First-principles data

Formula, Space group, System, Method, Result, expt.
indium monophosphide, -, -0.75% biaxial strain in the (111) plane, GGA-PBEsol, longitudinal wave speed cL in a polycrystal 4.835 km s⁻¹; polycrystalline transverse sound velocity 2.579 km s⁻¹; Debye temperature from elastic constants 292.7 K, "unstrained InP (F-43m): longitudinal speed of sound 4.99 km/s; unstrained InP (zincblende, F-43m): transverse speed of sound 3.103 km/s (300 K, one of two shear modes), Debye temperature 321 K (300 K)"
BeCoP, Pnma, -, GGA-PBE, crystal density 5.12 g/cm^3; energy above the lowest-energy combination of other phases 42 meV/atom; cohesive energy of the solid 4.47 eV/atom; density of states at the Fermi energy 0.55 per eV per atom, -
Al2SrSi2, P-3m1, -, GGA-PBEsol, K0 62 GPa, "bulk modulus 64 GPa (alpha, trigonal CaAl2Si2-type, powder, 300 K, high-pressure synchrotron XRPD)"
Ru3YP2, P6/mmm, -, r²SCAN, magnetic moment per atom 0.00 μB per atom, -
VFeCs2F6, C2, -, r2SCAN+U, crystal density 4.37 g/cm^3; energy above the lowest-energy combination of other phases 79 meV/atom, -
Be2Ir6V6Ge5, P3m1, -, r²SCAN, calculated energy gap 0.38 eV, -
RbF, Fm-3m, -, LDA, static dielectric constant ε0 6.1, static permittivity 6.48 (293 K)
KMn2SbSe, I4mm, -, r2SCAN+rVV10, crystal density 4.48 g/cm^3; energy above the lowest-energy combination of other phases -3 meV/atom; cohesive energy of the solid 3.42 eV/atom, -